Simulation summary

We ran r2SCAN meta-GGA on orthorhombic Sc2GaN3 (space group Immm) ((001) in-plane biaxial strain of +1.2%) and found that its a-axis lattice constant is 3.163 Å, its b is 4.546 Å, its unit-cell parameter c is 9.228 Å, its mass per unit volume is 5.047 g/cm³, its ⟨d_NN⟩ is 2.185 Å and its shortest center-to-vertex distance in the Ga coordination polyhedron is 2.170 Å.
When orthorhombic Mn3B4 (space group Immm) is calculated with r2SCAN meta-GGA, the a-axis lattice constant is 2.948 Å, the b is 3.017 Å and the unit-cell parameter c is 12.829 Å. Experiment gives it a = 2.96, b = 3.032, c = 12.86 Å (diffraction, on the paper's own axes).
When rhombohedral platinum diselenide (PtSe2) (space group R-3m) (P = 1 GPa) is calculated with r2SCAN+D3(BJ), the a-axis lattice constant is 3.681 Å, the unit-cell parameter c is 16.83 Å, the mass per unit volume is 8.906 g/cm³, the ⟨d_NN⟩ is 2.503 Å, the shortest center-to-vertex distance in the Se coordination polyhedron is 2.503 Å and the distance from Se to its farthest first-shell neighbor is 2.503 Å. Experimentally, PtSe2 (P-3m1) at ambient pressure has a density of 9.53 g/cm³.
We ran HSE06 hybrid DFT on monoclinic Li5CuO4 (space group C2/m) and found that its a-axis lattice constant is 4.604 Å, its b is 9.147 Å and its unit-cell parameter c is 4.589 Å.
When orthorhombic thallium(III) fluoride (TlF3) (space group Pnma) is calculated with HSE06 hybrid DFT, the a-axis lattice constant is 5.835 Å, the b is 7.130 Å, the unit-cell parameter c is 4.951 Å, the mass per unit volume is 8.428 g/cm³, the ⟨d_NN⟩ is 2.162 Å and the minimum nearest-neighbour distance is 2.119 Å. As measured, it has a = 5.825, b = 7.024, c = 4.851 Å (diffraction, on the paper's own axes) and a density of 8.65 g/cm³ (orthorhombic).
When rhombohedral cadmium chloride (CdCl2) (space group R-3m) is calculated with r2SCAN-L, the a-axis lattice constant is 3.863 Å and the unit-cell parameter c is 17.937 Å. Experiment gives it a = 3.85, c = 17.46 Å (CdCl2 type).
When antiperovskite Ca3SnO ((111) in-plane biaxial strain of +0.75%) is calculated with HSE06 hybrid DFT, the a-axis lattice constant is 4.848 Å, the mass per unit volume is 3.716 g/cm³, the ⟨d_NN⟩ is 2.623 Å, the shortest center-to-vertex distance in the Sn coordination polyhedron is 3.417 Å, the distance from Sn to its farthest first-shell neighbor is 3.439 Å and the strain component in the direction normal to (111) is -0.237 %. Experimentally, unstrained Ca3SnO (antiperovskite, Pm-3m) has a = 4.834 Å.
We ran r2SCAN meta-GGA on rhombohedral ordered Mg0.75Zn0.25O (space group R-3m) (-1% strain applied along the [0001] axis) and found that its a-axis lattice constant is 2.989 Å, its unit-cell parameter c is 28.89 Å, its mass per unit volume is 4.510 g/cm³, its ⟨d_NN⟩ is 2.096 Å, its shortest center-to-vertex distance in the O coordination polyhedron is 2.085 Å and its distance from O to its farthest first-shell neighbor is 2.130 Å.
When tetragonal NbIr (space group P4/mmm) is calculated with AM05, the a-axis lattice constant is 2.835 Å and the unit-cell parameter c is 3.850 Å. Experimentally, it has a = 2.85, c = 3.861 Å (diffraction).
We ran r2SCAN meta-GGA on rhombohedral MgYScHfO6 (space group R3) ((0001) in-plane biaxial strain of -2.4%) and found that its a-axis lattice constant is 5.308 Å, its unit-cell parameter c is 14.50 Å, its mass per unit volume is 6.091 g/cm³, its ⟨d_NN⟩ is 2.042 Å, its shortest center-to-vertex distance in the Hf coordination polyhedron is 2.019 Å and its distance from Hf to its farthest first-shell neighbor is 2.150 Å.
When La4Se3SCl4 (space group Pm) (-1.2% biaxial strain in the (001) plane) is calculated with r2SCAN meta-GGA, the a-axis lattice constant is 7.509 Å, the b is 4.296 Å, the unit-cell parameter c is 9.208 Å, the mass per unit volume is 5.403 g/cm³, the ⟨d_NN⟩ is 2.958 Å and the shortest center-to-vertex distance in the Cl coordination polyhedron is 2.906 Å.
When tetragonal HfNb2CN2 (space group I4mm) is calculated with r2SCAN meta-GGA, the a-axis lattice constant is 3.151 Å, the unit-cell parameter c is 13.65 Å, the mass per unit volume is 9.906 g/cm³ and the ⟨d_NN⟩ is 2.198 Å.
We ran r2SCAN+D3(BJ) on CdI2-type SiS2 (space group P-3m1) (-0.5% uniaxial strain along [11-20]) and found that its a-axis lattice constant is 3.271 Å, its unit-cell parameter c is 5.843 Å, its mass per unit volume is 2.837 g/cm³, its ⟨d_NN⟩ is 2.294 Å, its shortest center-to-vertex distance in the Si coordination polyhedron is 2.294 Å and its distance from Si to its farthest first-shell neighbor is 2.302 Å. When unstrained SiS2 (Ibam) is measured, the density is 2020 kg/m³, or 2.02 g/cm³ (298 K).
When trigonal Sr3TiAl2O9 (space group P-3m1) (+2% strain applied along the [0001] axis) is calculated with r2SCAN meta-GGA, the a-axis lattice constant is 5.398 Å, the unit-cell parameter c is 6.784 Å, the mass per unit volume is 4.934 g/cm³, the ⟨d_NN⟩ is 2.070 Å, the shortest center-to-vertex distance in the Sr coordination polyhedron is 2.699 Å and the distance from Sr to its farthest first-shell neighbor is 2.770 Å.
We ran revPBE+D3 on wurtzite cadmium sulfide and found that its a-axis lattice constant is 4.131 Å and its unit-cell parameter c is 6.729 Å. As measured, it has a = 5.83 Å.
We ran r2SCAN meta-GGA on LuPd2Si (space group Pnma) and found that its a-axis lattice constant is 7.151 Å, its b is 6.961 Å, its unit-cell parameter c is 5.425 Å, its mass per unit volume is 10.23 g/cm³, its ⟨d_NN⟩ is 2.569 Å and its minimum nearest-neighbour distance is 2.457 Å.
When beta-pyrochlore CsOs2O6 is calculated with vdW-DF-cx, the a-axis lattice constant is 10.163 Å. In the lab, it shows a = 10.149 Å (β-pyrochlore).
We ran r2SCAN meta-GGA on sodalite-type Mg4P6N12S and found that its a-axis lattice constant is 8.285 Å. In experiments on Mg4P6N12S (I-43m), a = 8.286 Å (diffraction).
We ran r2SCAN meta-GGA on hexagonal La2O3 (space group P-3m1) (-1% uniaxial strain along [1-100]) and found that its a-axis lattice constant is 3.908 Å, its unit-cell parameter c is 6.136 Å, its mass per unit volume is 6.614 g/cm³, its ⟨d_NN⟩ is 2.424 Å, its shortest center-to-vertex distance in the O coordination polyhedron is 2.360 Å and its distance from O to its farthest first-shell neighbor is 2.743 Å. As measured, unstrained La2O3 (P-3m1) has a density of 6.58 g/cm³. As measured, unstrained La2O3 (hexagonal, P-3m1) has a = 3.94, c = 6.13 Å.
We ran r2SCAN meta-GGA on orthorhombic BaCa2Sn (space group Cmcm) ((001) in-plane biaxial strain of +0.8%) and found that its a-axis lattice constant is 5.211 Å, its b is 13.69 Å, its unit-cell parameter c is 9.024 Å, its mass per unit volume is 3.469 g/cm³, its ⟨d_NN⟩ is 3.375 Å and its shortest center-to-vertex distance in the Ca coordination polyhedron is 3.243 Å.
When In3B2SbAs4 (space group Imm2) (-2.4% uniaxial strain along [100]) is calculated with r2SCAN meta-GGA, the a-axis lattice constant is 3.797 Å, the b is 4.005 Å, the unit-cell parameter c is 30.05 Å, the mass per unit volume is 5.724 g/cm³, the ⟨d_NN⟩ is 2.375 Å and the shortest center-to-vertex distance in the In coordination polyhedron is 2.564 Å.
We ran revPBE+D3 on cubic thallium(III) oxide and found that its a-axis lattice constant is 10.708 Å. In experiments on it, a = 10.59 Å (D5_3 (bixbyite type), diffraction).
When stannite silver zinc tin sulfide is calculated with HSE06 hybrid DFT, the a-axis lattice constant is 5.510 Å, the unit-cell parameter c is 12.21 Å, the mass per unit volume is 4.728 g/cm³, the ⟨d_NN⟩ is 2.425 Å, the shortest center-to-vertex distance in the Sn coordination polyhedron is 2.414 Å and the distance from Sn to its farthest first-shell neighbor is 2.414 Å. In the lab, Ag2ZnSnS4 (I-42m) shows a = 5.786, c = 10.829 Å (pirquitasite, stannite type). In the lab, Ag2ZnSnS4 (pirquitasite, I-4) shows a density of 4.822 g/cm³ (X-ray density, natural mineral).
When matlockite-type BaClF (space group P4/nmm) is calculated with B3LYP, the a-axis lattice constant is 4.463 Å and the unit-cell parameter c is 7.369 Å. As measured, it has a = 4.39, c = 7.23 Å (E0_1 type).